{"formula": "Sr3Pd2Au2Si4", "sg": "Immm", "xc": "DFT-r2SCAN", "C44 [GPa]": 39.5, "C55 [GPa]": 44.0, "C66 [GPa]": 32.3}
{"formula": "Y4PtPS2", "sg": "P2/m", "xc": "DFT-r2SCAN", "C46 [GPa]": 18.7}
{"formula": "Sr2Pd6SiB", "sg": "R-3m", "xc": "DFT-r2SCAN", "C11 [GPa]": 160, "C12 [GPa]": 77.1, "C13 [GPa]": 95.8, "C33 [GPa]": 158, "C44 [GPa]": 36.3, "C14 [GPa]": -13.1}
{"formula": "SrMnAgP", "sg": "P4/nmm", "xc": "DFT-r2SCAN", "C11 [GPa]": 104, "C12 [GPa]": 33.4, "C13 [GPa]": 26.9, "C33 [GPa]": 75.0, "C44 [GPa]": 13.6, "C66 [GPa]": 39.9}
{"formula": "double perovskite Sr2EuRuO6", "xc": "DFT-r2SCAN", "C46 [GPa]": 8.4}
{"formula": "Mg2Au3Ga", "sg": "P-3m1", "xc": "DFT-r2SCAN", "C11 [GPa]": 142, "C12 [GPa]": 81.9, "C13 [GPa]": 72.5, "C33 [GPa]": 137, "C44 [GPa]": 12.7, "C14 [GPa]": 14.1}
{"formula": "Y4Ru3Rh", "sg": "P4/mmm", "xc": "DFT-r2SCAN", "C11 [GPa]": 182, "C12 [GPa]": 102, "C13 [GPa]": 72.0, "C33 [GPa]": 213, "C44 [GPa]": 40.5, "C66 [GPa]": 70.4}
{"formula": "Sr3Cu2Si2", "sg": "C2/m", "xc": "DFT-r2SCAN", "C44 [GPa]": 22.0, "C55 [GPa]": 27.0, "C66 [GPa]": 19.9, "C15 [GPa]": 3.9, "C25 [GPa]": 3.8, "C35 [GPa]": 7.4}
{"formula": "ScSn", "sg": "I41/amd", "xc": "DFT-r2SCAN", "C11 [GPa]": 145, "C12 [GPa]": 85.7, "C13 [GPa]": 26.1, "C33 [GPa]": 143, "C44 [GPa]": 46.2, "C66 [GPa]": 88.0}
{"formula": "Nb4BC2", "sg": "Cmcm", "xc": "DFT-r2SCAN", "C11 [GPa]": 457, "C12 [GPa]": 174, "C13 [GPa]": 144, "C22 [GPa]": 400, "C23 [GPa]": 202, "C33 [GPa]": 452}
{"formula": "Sr2WN3", "sg": "P-1", "xc": "DFT-r2SCAN", "C24 [GPa]": -1.6, "C25 [GPa]": -1.7, "C26 [GPa]": 4.3, "C34 [GPa]": 14.1, "C35 [GPa]": 4.4, "C36 [GPa]": 2.7}
{"formula": "MgGaAlS4", "sg": "Imma", "xc": "DFT-r2SCAN", "C44 [GPa]": 65.7, "C55 [GPa]": 60.9, "C66 [GPa]": 29.6}
{"formula": "LaIrC2", "sg": "Cc", "xc": "DFT-r2SCAN", "C46 [GPa]": 2.8}
{"formula": "CaPdSi", "sg": "Imm2", "xc": "DFT-r2SCAN", "C11 [GPa]": 162, "C12 [GPa]": 51.1, "C13 [GPa]": 83.6, "C22 [GPa]": 144, "C23 [GPa]": 54.8, "C33 [GPa]": 135}
{"formula": "LaRhIn2", "sg": "Cmcm", "xc": "DFT-r2SCAN", "C11 [GPa]": 123, "C12 [GPa]": 50.4, "C13 [GPa]": 81.4, "C22 [GPa]": 126, "C23 [GPa]": 61.9, "C33 [GPa]": 95.3}
{"formula": "Sr3CdPtO6", "sg": "R-3c", "xc": "DFT-r2SCAN", "C11 [GPa]": 185, "C12 [GPa]": 75.2, "C13 [GPa]": 72.6, "C33 [GPa]": 236, "C44 [GPa]": 59.6, "C14 [GPa]": 5.0}
{"formula": "Tl", "sg": "Im-3m", "xc": "DFT-r2SCAN", "C11 [GPa]": 37.0, "C12 [GPa]": 30.0, "C44 [GPa]": 10.3, "measured": "C11 43 GPa (at 523 K, by inelastic neutron scattering), C12 39 GPa (at 523 K, by inelastic neutron scattering), C44 12 GPa (at 523 K, by inelastic neutron scattering)"}
{"formula": "Ni3PdGe4", "sg": "Pm", "xc": "DFT-r2SCAN", "C11 [GPa]": 221, "C12 [GPa]": 138, "C13 [GPa]": 105, "C22 [GPa]": 185, "C23 [GPa]": 114, "C33 [GPa]": 195}
{"formula": "GaSnSbO6", "sg": "P-31c", "xc": "DFT-r2SCAN", "C11 [GPa]": 368, "C12 [GPa]": 159, "C13 [GPa]": 144, "C33 [GPa]": 276, "C44 [GPa]": 130, "C15 [GPa]": 9.1}
{"formula": "CaY5Bi6", "sg": "C2/m", "xc": "r²SCAN+rVV10", "C46 [GPa]": 18.8}
{"formula": "V11CrB8", "sg": "P2/m", "xc": "DFT-r2SCAN", "C46 [GPa]": 0.0}
{"formula": "Zr2AgC", "sg": "Cmcm", "xc": "DFT-r2SCAN", "C11 [GPa]": 268, "C12 [GPa]": 73.0, "C13 [GPa]": 84.2, "C22 [GPa]": 189, "C23 [GPa]": 99.3, "C33 [GPa]": 273}
{"formula": "TiP2S6", "sg": "Fdd2", "xc": "r²SCAN+rVV10", "C44 [GPa]": 13.3, "C55 [GPa]": 1.0, "C66 [GPa]": 11.8}
{"formula": "C17H22N2O2", "sg": "P1", "xc": "r²SCAN+rVV10", "C45 [GPa]": 4.2, "C46 [GPa]": -0.9, "C56 [GPa]": -3.5}
{"formula": "VCoRuRh", "sg": "Pmmm", "xc": "DFT-r2SCAN", "C11 [GPa]": 352, "C12 [GPa]": 216, "C13 [GPa]": 215, "C22 [GPa]": 334, "C23 [GPa]": 162, "C33 [GPa]": 390}
{"formula": "Nd3TaO7", "sg": "Cmcm", "xc": "DFT-r2SCAN", "C44 [GPa]": 72.3, "C55 [GPa]": 108, "C66 [GPa]": 78.4}
{"formula": "Rh3SiB", "sg": "P21/m", "xc": "DFT-r2SCAN", "C46 [GPa]": 29.0}
{"formula": "HfTi2SnC", "sg": "P4/mmm", "xc": "DFT-r2SCAN", "C11 [GPa]": 267, "C12 [GPa]": 108, "C13 [GPa]": 74.9, "C33 [GPa]": 305, "C44 [GPa]": 45.1, "C66 [GPa]": 99.0}
{"formula": "LaCoRuB2", "sg": "I-4m2", "xc": "DFT-r2SCAN", "C11 [GPa]": 287, "C12 [GPa]": 98.0, "C13 [GPa]": 67.8, "C33 [GPa]": 183, "C44 [GPa]": 38.1, "C66 [GPa]": 126}
{"formula": "Ba2CaIn2Bi4", "sg": "C2/m", "xc": "r²SCAN+rVV10", "C44 [GPa]": 20.0, "C55 [GPa]": 20.1, "C66 [GPa]": 20.9, "C15 [GPa]": 3.3, "C25 [GPa]": -4.1, "C35 [GPa]": 0.6}
{"formula": "Mg6CrN5", "sg": "P63/mcm", "xc": "DFT-r2SCAN", "remark": "elastically unstable", "C11 [GPa]": 188, "C12 [GPa]": 108, "C13 [GPa]": 35.6, "C33 [GPa]": 240, "C44 [GPa]": -24.6}
{"formula": "Ca2MnTaO6", "sg": "P-1", "xc": "r²SCAN+U", "C44 [GPa]": 80.1, "C55 [GPa]": 87.9, "C66 [GPa]": 96.5, "C14 [GPa]": -6.5, "C15 [GPa]": -5.5, "C16 [GPa]": 1.4}